Calculated properties

According to HSE06 hybrid DFT, Br5 K1 Rb4 (space group Immm, orthorhombic) has a computed smallest direct band-gap energy E$_{g}$,dir of 5.54 eV, a computed electronic band gap E$_{g}$ with SOC included of 5.37 eV and a computed direct gap E$_{g}$,dir with spin-orbit coupling included of 5.37 eV. At the HSE06 hybrid DFT level, Sr3CdO4 (space group Pm-3m) shows a computed smallest direct band-gap energy E$_{g}$,dir of 2.14 eV, a computed electronic band gap E$_{g}$ with SOC included of 1.86 eV, a calculated density of 5.67 g/cm^3 and an energy relative to competing phases of 36 meV atom⁻¹. According to r2SCAN meta-GGA, Ac1 C2 Li1 O6 (space group C2/c, monoclinic) has a computed smallest direct band-gap energy E$_{g}$,dir of 5.99 eV and a computed electronic band gap E$_{g}$ with SOC included of 5.92 eV. At the HSE06 hybrid DFT level, Br6 Ra2 V1 (space group P2$_{1}$/c, monoclinic) shows a computed smallest direct band-gap energy E$_{g}$,dir of 4.20 eV and a computed electronic band gap E$_{g}$ with SOC included of 4.14 eV. According to HSE06 hybrid DFT, LiLuCl4 (space group P2/c) has a computed smallest direct band-gap energy E$_{g}$,dir of 6.44 eV and a computed electronic band gap E$_{g}$ with SOC included of 6.29 eV. According to HSE06 hybrid DFT, Cr2 Na3 Ni1 S6 (space group C2/m, monoclinic) has a computed smallest direct band-gap energy E$_{g}$,dir of 0.84 eV. At the HSE06 hybrid DFT level, Al1 Ba5 O11 Pd2 (space group Pnma, orthorhombic) shows a computed smallest direct band-gap energy E$_{g}$,dir of 0.72 eV. According to GW (G₀W₀@r2SCAN), Bi1 O6 Pt1 Sb1 (space group P$\bar{3}$1c, trigonal) has a computed smallest direct band-gap energy E$_{g}$,dir of 3.14 eV, a quasiparticle weight at the valence band maximum of 0.77, a quasiparticle weight at the conduction band minimum of 0.79, a computed electronic band gap E$_{g}$ with SOC included of 2.85 eV and a computed direct gap E$_{g}$,dir with spin-orbit coupling included of 2.90 eV. At the GW (G₀W₀@HSE06) level, As4 Cd2 Ge1 Sn1 (space group I$\bar{4}$, tetragonal) shows a computed smallest direct band-gap energy E$_{g}$,dir of 0.46 eV, a quasiparticle weight at the valence band maximum of 0.75 and a quasiparticle weight at the conduction band minimum of 0.76. According to r2SCANh, Na3 O4 Sb1 (space group P2/c, monoclinic) has a computed smallest direct band-gap energy E$_{g}$,dir of 4.05 eV, a computed electronic band gap E$_{g}$ with SOC included of 4.06 eV, a calculated density of 4.40 g/cm^3 and an energy relative to competing phases of -96 meV atom⁻¹. At the HSE06 hybrid DFT level, F2 O4 V3 (space group P2$_{1}$, monoclinic) shows a computed smallest direct band-gap energy E$_{g}$,dir of 1.44 eV. At the HSE06 hybrid DFT level, Ag2 Cd1 Se3 Si1 Te1 (space group Pc, monoclinic) shows a computed smallest direct band-gap energy E$_{g}$,dir of 1.67 eV, a calculated density of 5.46 g/cm^3 and an energy relative to competing phases of 31 meV atom⁻¹. According to HSE06 hybrid DFT, MnGaO3 (space group Pmma) has a computed smallest direct band-gap energy E$_{g}$,dir of 3.88 eV, a calculated density of 5.15 g/cm^3 and an energy relative to competing phases of -6 meV atom⁻¹. At the HSE06 hybrid DFT level, Cs3 K1 O5 Sb2 (space group Cm, monoclinic) shows a computed smallest direct band-gap energy E$_{g}$,dir of 3.50 eV, a computed electronic band gap E$_{g}$ with SOC included of 3.49 eV and a computed direct gap E$_{g}$,dir with spin-orbit coupling included of 3.49 eV. According to HSE06 hybrid DFT, C$_{16}$H$_{28}$N$_{2}$NiO$_{10}$S$_{4}$ (space group P$\bar{1}$, triclinic) has a computed smallest direct band-gap energy E$_{g}$,dir of 2.38 eV and a computed electronic band gap E$_{g}$ with SOC included of 2.29 eV. At the HSE06 hybrid DFT level, K2 S2 Zn1 (space group Ibam, orthorhombic) shows a computed smallest direct band-gap energy E$_{g}$,dir of 3.91 eV and a computed electronic band gap E$_{g}$ with SOC included of 3.90 eV. As measured, it has an optical gap of 3.9 eV (powder, diffuse reflectance). According to HSE06 hybrid DFT, C$_{14}$H$_{12}$ClNO$_{3}$S (space group P$\bar{1}$, triclinic) has a computed smallest direct band-gap energy E$_{g}$,dir of 4.51 eV and a computed electronic band gap E$_{g}$ with SOC included of 4.51 eV. At the HSE06 hybrid DFT level, C$_{6}$H$_{12}$N$_{2}$O$_{4}$ (space group P2$_{1}$, monoclinic) shows a computed smallest direct band-gap energy E$_{g}$,dir of 6.21 eV and a computed electronic band gap E$_{g}$ with SOC included of 6.21 eV. According to HSE06 hybrid DFT, Co2 S3 (space group R$\bar{3}$c, rhombohedral) has a computed smallest direct band-gap energy E$_{g}$,dir of 0.96 eV, a computed electronic band gap E$_{g}$ with SOC included of 0.77 eV and a computed direct gap E$_{g}$,dir with spin-orbit coupling included of 0.95 eV. At the HSE06 hybrid DFT level, Ba2 Nb1 O6 Pu1 (space group C2/m, monoclinic) shows a computed smallest direct band-gap energy E$_{g}$,dir of 1.76 eV. According to HSE06 hybrid DFT, Ca1 N8 Si6 (space group Imm2, orthorhombic) has a computed smallest direct band-gap energy E$_{g}$,dir of 4.83 eV and a computed electronic band gap E$_{g}$ with SOC included of 4.44 eV. According to r2SCAN meta-GGA, Ca2 N2 O11 Ti6 (space group Cm, monoclinic) has a computed smallest direct band-gap energy E$_{g}$,dir of 2.72 eV. According to HSE06 hybrid DFT, Cd1 O4 U1 (space group R$\bar{3}$m, rhombohedral) has a computed smallest direct band-gap energy E$_{g}$,dir of 3.78 eV. According to HSE06 hybrid DFT, Ca2 S4 Si1 (space group P2$_{1}$, monoclinic) has a computed smallest direct band-gap energy E$_{g}$,dir of 4.06 eV and a computed electronic band gap E$_{g}$ with SOC included of 3.95 eV. At the GW (G₀W₀@r2SCAN) level, Al1 Ga3 Sb4 (space group P$\bar{4}$3m, cubic) shows a computed smallest direct band-gap energy E$_{g}$,dir of 1.12 eV, a quasiparticle weight at the valence band maximum of 0.77, a quasiparticle weight at the conduction band minimum of 0.78, a computed electronic band gap E$_{g}$ with SOC included of 0.91 eV and a computed direct gap E$_{g}$,dir with spin-orbit coupling included of 0.91 eV. At the HSE06 hybrid DFT level, La2 Mg3 P6 Si1 (space group Pnma, orthorhombic) shows a computed smallest direct band-gap energy E$_{g}$,dir of 0.67 eV and a computed electronic band gap E$_{g}$ with SOC included of 0.63 eV. According to HSE06 hybrid DFT, Na2ErWO4(PO4) (space group Ibca) (remark: 4f levels left out) has a computed smallest direct band-gap energy E$_{g}$,dir of 6.48 eV, a computed electronic band gap E$_{g}$ with SOC included of 6.43 eV and a computed direct gap E$_{g}$,dir with spin-orbit coupling included of 6.43 eV. At the HSE06 hybrid DFT level, Ca2 F6 Li1 Na1 (space group R3, rhombohedral) shows a computed smallest direct band-gap energy E$_{g}$,dir of 9.19 eV and a computed electronic band gap E$_{g}$ with SOC included of 9.18 eV. According to HSE06 hybrid DFT, C$_{6}$H$_{11}$NO$_{2}$ (space group P$\bar{1}$, triclinic) has a computed smallest direct band-gap energy E$_{g}$,dir of 6.60 eV and a computed electronic band gap E$_{g}$ with SOC included of 6.59 eV. At the HSE06 hybrid DFT level, CmI$_{3}$ (space group R$\bar{3}$, rhombohedral) shows a computed smallest direct band-gap energy E$_{g}$,dir of 4.05 eV and a computed electronic band gap E$_{g}$ with SOC included of 3.19 eV. According to HSE06 hybrid DFT, AgBi3O4Cl2 (space group Amm2) has a computed smallest direct band-gap energy E$_{g}$,dir of 3.11 eV, a computed electronic band gap E$_{g}$ with SOC included of 2.83 eV and a computed direct gap E$_{g}$,dir with spin-orbit coupling included of 2.84 eV. At the HSE06 hybrid DFT level, LiAgGa2Te4 (space group I-4) shows a computed smallest direct band-gap energy E$_{g}$,dir of 1.98 eV and a computed electronic band gap E$_{g}$ with SOC included of 1.73 eV.